Simulation summary

Q: What does r²SCAN give for terbium cobalt germanide (Tb₃Co₂Ge₄) (C2/m)?
A: The mean Bader charge (Tb) is 1.50 e, the mean Bader charge (Co) is -0.35 e and the mean Bader charge (Ge) is -0.95 e.

Task: estimate the HSE06 result for TaMoCN (P3m1) (remark: doubtful: it includes the strain energy of another functional's geometry).
Answer: formation energy -0.47 eV per atom

Task: estimate the r2SCAN+rVV10 result for PtSbTe (P2₁3).
Answer: magnetic moment 0.00 μB per atom

Q: What does r2SCAN+rVV10 give for RbEuBi (P4/nmm)?
A: The other spins edge below the valence band top is 0.93 eV and the other spins edge above the conduction band bottom is 0.08 eV.

Task: estimate the r2SCAN+rVV10 result for C18H14Cl2OTi (P-1).
Answer: field gradient Vzz (Ti) -3.79 ×10²¹ V/m², field gradient's asymmetry (Ti) 0.51, quadrupole coupling size (Ti) 22.6 MHz, highest NQR line (Ti) 4.71 MHz, field gradient Vzz (O) 11.5 ×10²¹ V/m² and field gradient's asymmetry (O) 0.42

Task: estimate the vdW-DF result for trimolybdenum phosphide (I4̄2m).
Answer: density of states within about 0.4 eV of the Fermi level 0.719 states/eV per atom

Q: What does r²SCAN give for intermetallic Fe₁₅Ir (Pm3̄m)?
A: The unscreened plasma energy of free electrons is 5.22 eV, the plasmonic quality −ε1/ε2 at 633 nm is 0.07, the sunlight absorbed by an opaque piece is 39 %, the daylight through a 10 nm film is 24 % and the mean interband ε2 from 800 to 2500 nm is 27.

Q: What does r²SCAN give for Ca6In2O (Fm-3m)?
A: The interband ε2 (3 eV) is 5.2 and the interband ε2 (5 eV) is 6.0.

Task: estimate the HSE06+D3 result for bismuth telluride (Bi₄Te₅) (P3̄m1).
Answer: formation energy -0.24 eV per atom
Experimentally, it has a formation enthalpy of -149.2 kJ/mol (powder, 298 K, EMF of concentration cells).

Q: What does PET-OMat-S (machine-learned potential) give for RuNiAgAl2 (I4mm)?
A: The lowest optical phonon at the zone centre (negative if imaginary) is 98.32 cm⁻¹.

Q: What does r2SCAN+U shifted to the HSE06 gap give for Cr₃(P₂O₇)₂ (P1̄)?
A: The onset of direct absorption at 1 per μm is 3.05 eV, the calculated onset above band gap is 0.03 eV, the onset of direct absorption at 10 per μm is 5.76 eV, the direct absorption at 589 nm is 0.00 per μm and the efficiency of an ideal solar cell 0.5 μm thick by direct absorption is 2.8 %.

Q: What does r2SCAN+rVV10 give for yttrium tin telluride (Y₄SnTe₄) (C2/m) (at T = 300 K)?
A: The frequency below which heat is carried in 100 nm grains (50%) is 54 cm-1 and the frequency below which heat is carried in 100 nm grains (90%) is 123 cm-1.